Crystal	Symmetry	Case	Functional	Result	measured
Ag$_{2}$Cu$_{3}$Al$_{2}$	P3m1, no. 156	point defect In$_{\mathrm{Al}}$ (site 3 of 4), dopant: In, 25%	SCAN	density of states within about 0.4 eV of the Fermi level 0.230 states/eV per atom	-
Ti$_{3}$Pt	Pm-3m, no. 221	-	rMS-RPBEl	calculated band gap 0.00 eV	Ti3Pt (Pm-3n): band gap 0 eV (a metal, no gap)
UNi₂K₂Se₄	P-1, No. 2	-	DFT-HSE06	calculated band gap 1.71 eV	-
AcPuPO$_{2}$	Cmcm, no. 63	-	r2SCAN shifted to the HSE06 gap	refractive index at long wavelengths 3.07; electronic permittivity 9.45; refractive index at 589 nm 3.02; birefringence at long wavelengths 0.849; birefringence at 589 nm 0.306; onset of direct absorption at 1 per μm 0.85 eV	-
(101)-oriented BaPdIn$_{2}$Sn surface	I4mm, no. 107	half a layer of Ba termination above In	DFT-r2SCAN	mean surface energy 0.76 J/m²; mean tensile surface stress averaged over directions 1.0 N/m	-
wurtz-stannite Cu$_{2}$FeSiS$_{4}$	-	300 K	DFT-r2SCAN	frequency below which heat is carried (50%) 42 cm-1; frequency below which heat is carried (90%) 67 cm-1	-
Cs$_{2}$NbF$_{6}$	C2/m, no. 12	-	DFT-r2SCAN	volume 19.2 Å³/atom	Cs2NbF6 (P-3m1): volume 19.50 Å³/atom (293 K, diffraction)
Cs3PrAc2O6	C2/m	-	r2SCAN shifted to the HSE06 gap	refractive index at 589 nm (perpendicular to the ab plane) 1.90; refractive index at 589 nm (along a) 1.95; refractive index at 589 nm (along b) 1.95	-
Hg$_{2}$InAlCl$_{4}$	Cm, no. 8	-	r2SCAN+rVV10	distance to the next valence band 2.95 eV	-
BaTe$_{2}$ (barium ditelluride)	Pnma, no. 62	-	r2SCAN+rVV10	bulk over shear modulus 1.62; longitudinal sound speed 3.37 km/s; transverse sound speed 1.96 km/s; mean sound speed 2.17 km/s; Debye temperature 195 K; minimum lattice thermal conductivity 0.37 W/(m K)	-
In$_{3}$NpF$_{7}$	Cm, no. 8	-	r2SCAN+U	energy above hull 160 meV/atom; density 5.07 g/cm³	-
Pd$_{4}$Pt$_{7}$Cu	P-3m1, no. 164	-	DFT-r2SCAN	electrons per atom (filled shells, Pd 4d) 9.2; band centre from the Fermi level (filled shells, Pd 4d) -2.65 eV; electrons per atom (filled shells, Pt 5d) 8.9; band centre from the Fermi level (filled shells, Pt 5d) -3.32 eV; electrons per atom (filled shells, Cu 3d) 9.7; band centre from the Fermi level (filled shells, Cu 3d) -2.29 eV	-